{"formula": "half-Heusler ScAuSn", "sg": "F-43m", "xc": "DFT (PBEsol)", "wavenumber of the lowest-lying optical phonon at the Brillouin zone centre (negative if imaginary) [cm^-1]": 153.6, "κ_l,avg (300 K) [W/m·K]": 11.19, "Tr(κ_L)/3 at 300 K with zero isotopic mass variance [W/m·K]": 11.30, "measured": "thermal conductivity = 11 W/(m K) (polycrystal, 295 K, less the electrons' part, flash diffusivity with Dulong-Petit heat capacity)"}
{"formula": "Zr2NbAu", "sg": "#123", "xc": "HSE06 hybrid DFT", "wavenumber of the lowest-lying optical phonon at the Brillouin zone centre (negative if imaginary) [cm^-1]": 99.62}
{"formula": "Cd4Zn2SeS3Te2", "sg": "#5", "case": "-1.5% (001) biaxial strain", "xc": "Stillinger-Weber (force field)", "wavenumber of the lowest-lying optical phonon at the Brillouin zone centre (negative if imaginary) [cm^-1]": 75.18}
{"formula": "EuOH", "sg": "#166", "xc": "r2SCAN meta-GGA", "wavenumber of the lowest-lying optical phonon at the Brillouin zone centre (negative if imaginary) [cm^-1]": 102.2}
{"formula": "ScPd2Ag", "sg": "P4/mmm", "xc": "DFT (PBEsol)", "wavenumber of the lowest-lying optical phonon at the Brillouin zone centre (negative if imaginary) [cm^-1]": 132.2, "phonon resistivity ρ_ph perpendicular to c at T = 300 K [micro-ohm cm]": 13.26, "phonon-limited resistivity along the c axis at 300 K [micro-ohm cm]": 13.22, "electron-phonon coupling parameter": 0.070, "electron MFP at 300 K [nm]": 50.10}
{"formula": "CaAg2In", "sg": "#123", "xc": "GAM", "wavenumber of the lowest-lying optical phonon at the Brillouin zone centre (negative if imaginary) [cm^-1]": 72.16}
{"formula": "GaB2P3", "sg": "P3m1", "xc": "r2SCAN meta-GGA", "wavenumber of the lowest-lying optical phonon at the Brillouin zone centre (negative if imaginary) [cm^-1]": 114.0, "κ_l,avg (300 K) [W/m·K]": 73.12, "300 K lattice thermal conductivity (LTC) transverse to the c axis [W/m·K]": 84.19, "lattice thermal conductivity in the c direction at 300 K [W/m·K]": 50.98, "Tr(κ_L)/3 at 300 K with zero isotopic mass variance [W/m·K]": 78.58}
{"formula": "γ-InSe", "sg": "#160", "case": "under +1.5% shear between [1-100] and [0001]", "xc": "PET-OMAD-S+D3(BJ) (machine-learned potential)", "wavenumber of the lowest-lying optical phonon at the Brillouin zone centre (negative if imaginary) [cm^-1]": 41.00}
{"formula": "RbAgZnS2", "sg": "#15", "xc": "r2SCAN meta-GGA", "wavenumber of the lowest-lying optical phonon at the Brillouin zone centre (negative if imaginary) [cm^-1]": 33.39, "ε_∞ (isotropic average)": 5.173, "mean long-wavelength refractive index": 2.275}
{"formula": "VCr7", "sg": "#139", "xc": "r2SCAN meta-GGA", "wavenumber of the lowest-lying optical phonon at the Brillouin zone centre (negative if imaginary) [cm^-1]": 193.7}
{"formula": "ordered Mo0.25W0.75O3", "sg": "#6", "case": "(001) biaxial strain, ε_∥ = +1.6%, ε_⊥ = 0", "xc": "r2SCAN meta-GGA", "wavenumber of the lowest-lying optical phonon at the Brillouin zone centre (negative if imaginary) [cm^-1]": -185.9}
{"formula": "HfTaAu", "sg": "P4/nmm", "xc": "DFT (PBEsol)", "wavenumber of the lowest-lying optical phonon at the Brillouin zone centre (negative if imaginary) [cm^-1]": 73.29, "phonon resistivity ρ_ph perpendicular to c at T = 300 K [micro-ohm cm]": 24.49, "phonon-limited resistivity along the c axis at 300 K [micro-ohm cm]": 48.24, "electron-phonon coupling parameter": 0.548, "electron MFP at 300 K [nm]": 4.207}
{"formula": "Ti2N", "sg": "#58", "case": "cell parameters taken from Hf2N", "xc": "SevenNet-0 (machine-learned potential)", "wavenumber of the lowest-lying optical phonon at the Brillouin zone centre (negative if imaginary) [cm^-1]": 103.4}
{"formula": "HgZn5S4Te2", "sg": "#146", "xc": "DFT (PBEsol)", "wavenumber of the lowest-lying optical phonon at the Brillouin zone centre (negative if imaginary) [cm^-1]": 40.53}
{"formula": "ScZr2MgN", "sg": "#123", "case": "+1.6% (001) biaxial strain", "xc": "PET-OMat-S (machine-learned potential)", "wavenumber of the lowest-lying optical phonon at the Brillouin zone centre (negative if imaginary) [cm^-1]": 170.2}
{"formula": "TiRu2Sn", "sg": "#225", "case": "cell parameters taken from ZrRu2Sn", "xc": "DFT (PBEsol)", "wavenumber of the lowest-lying optical phonon at the Brillouin zone centre (negative if imaginary) [cm^-1]": 167.8}
{"formula": "Li2CdSiSe4", "sg": "#82", "xc": "r2SCAN meta-GGA", "wavenumber of the lowest-lying optical phonon at the Brillouin zone centre (negative if imaginary) [cm^-1]": 59.14, "ε_∞ (isotropic average)": 4.974, "mean long-wavelength refractive index": 2.230, "optical anisotropy Δn (n_e − n_o)": 0.072}
{"formula": "BaSrCu4", "sg": "Immm", "xc": "PET-OMat-S (machine-learned potential)", "wavenumber of the lowest-lying optical phonon at the Brillouin zone centre (negative if imaginary) [cm^-1]": 59.40}
{"formula": "ScTaAg", "sg": "#129", "xc": "DFT (PBEsol)", "wavenumber of the lowest-lying optical phonon at the Brillouin zone centre (negative if imaginary) [cm^-1]": 74.27, "phonon resistivity ρ_ph perpendicular to c at T = 300 K [micro-ohm cm]": 23.48, "phonon-limited resistivity along the c axis at 300 K [micro-ohm cm]": 28.43, "electron-phonon coupling parameter": 0.372, "electron MFP at 300 K [nm]": 7.321}
{"formula": "Au2In2BiSb", "sg": "#160", "xc": "DFT (PBEsol)", "wavenumber of the lowest-lying optical phonon at the Brillouin zone centre (negative if imaginary) [cm^-1]": 32.07}
{"formula": "ZrSn3S7Se", "sg": "#160", "xc": "PET-OMat-S (machine-learned potential)", "wavenumber of the lowest-lying optical phonon at the Brillouin zone centre (negative if imaginary) [cm^-1]": 17.88, "κ_l,avg (300 K) [W/m·K]": 1.648, "300 K lattice thermal conductivity (LTC) transverse to the c axis [W/m·K]": 1.489, "lattice thermal conductivity in the c direction at 300 K [W/m·K]": 1.967, "Tr(κ_L)/3 at 300 K with zero isotopic mass variance [W/m·K]": 1.660}
{"formula": "Zr3Sc3Ru2Rh4", "sg": "#139", "xc": "HSE06 hybrid DFT", "wavenumber of the lowest-lying optical phonon at the Brillouin zone centre (negative if imaginary) [cm^-1]": 92.73}
{"formula": "RbCaSbBr6", "sg": "#149", "xc": "r2SCAN meta-GGA", "wavenumber of the lowest-lying optical phonon at the Brillouin zone centre (negative if imaginary) [cm^-1]": 21.28}
{"formula": "YAg5Sb", "sg": "#123", "xc": "HSE06 hybrid DFT", "remark": "doubtful: it relaxed to a cell whose proportions differ from the given one's by over 8%", "wavenumber of the lowest-lying optical phonon at the Brillouin zone centre (negative if imaginary) [cm^-1]": 13.64}